Calculated properties

compound	space group	system	method	remark	result	experiment
hexagonal ZrS2	#194	-	LDA	doubtful: it includes the strain energy of another functional's geometry	structural energy difference relative to the Fm-3m form -43.86 meV atom⁻¹	-
L12 LaSn3	#221	-	PET-OMAD-S (machine-learned potential)	without LO-TO splitting	highest phonon wavenumber at q = 0 (without LO–TO splitting) 139 cm⁻¹	-
scacchite (MnCl2)	R-3m	sheet, 2 layers	rev-vdW-DF2	not the ground state	energy of cleavage 0.21 J/m^2	-
monoclinic Sn3WO6	#15	-	r2SCAN+rVV10	-	mean atomic volume 16.2 A^3/atom	-
tetragonal IrS2	#136	-	PET-MAD-S 1.6 (machine-learned potential)	-	mean atomic volume 17.6 A^3/atom	IrS2 (Pnma): volume = 16.54 Å³/atom (diffraction)
rhombohedral WSeS	#160	-	r2SCAN+D4	-	D_calc 8.40 g/cm^3; energy above the lowest-energy combination of other phases 8 meV atom⁻¹	-
cubic K2FeO4	#227	double counting: following, kelvin: 600	PBEsol+DMFT at 600 K, paramagnetic	-	E_g (DMFT, paramagnetic) 1.0 eV; largest long-time local moment (z component, paramagnetic DMFT) 1.6 Bohr magnetons; maximum DMFT instantaneous local moment √⟨m_z²⟩ 2.22 Bohr magnetons	-
tetragonal NbVMo	#107	-	GGA-PBE	-	mean atomic volume 15.7 A^3/atom	-
triclinic Fe3Ti5O12	#1	-	r2SCAN+U	the magnetic order is undecided	largest local moment 3.41 Bohr magnetons; spontaneous magnetization 0.11 T; ferromagnetic stabilization energy relative to the lowest competing magnetic order -13.6 meV per magnetic atom	-
wolframite-type GaNbO4	-	-	r²SCAN	-	D_calc 5.91 g/cm^3; energy above the lowest-energy combination of other phases -11 meV atom⁻¹; E_coh per atom 6.00 eV per atom	-
monoclinic K5InB6O12	#5	-	r²SCAN	-	theoretical Kane energy parameter of the lowest vertical band-to-band transition 1.09 eV	-
tetragonal Lu2Rh3Cd	#123	-	r²SCAN	-	total magnetic moment per atom 0.00 μ_B/atom	-
FeVO3	P63/mmc	-	r2SCAN+rVV10	-	total magnetic moment per atom 0.66 μ_B/atom	FeVO3 (phase not stated): saturation moment per atom = 0.03 μB (4.2 K, at 11 kG, weak net moment, vibrating coil magnetometer)
trigonal Te (10-11) surface	-	12.8 Å film	GGA-PBEsol	-	γ_surf 0.28 J/m^2	-
orthorhombic LiAlOs2O8	#65	-	r²SCAN	-	mean atomic volume 10.1 A^3/atom	-
tetragonal Cs2Ge2SiSe5	#113	-	GGA-PBE	-	D_calc 3.69 g/cm^3; energy above the lowest-energy combination of other phases 19 meV atom⁻¹; E_coh per atom 3.35 eV per atom	-